At the OFR2 level, C (Fd-3m, No. 227) shows a bulk modulus B of 433 GPa. In the lab, it shows a bulk modulus of 443 GPa (diamond). At the r2SCAN+rVV10 level, Rb3Y2ScS6 (C2/m, No. 12) shows a VB1–VB2 splitting of 0.00 eV.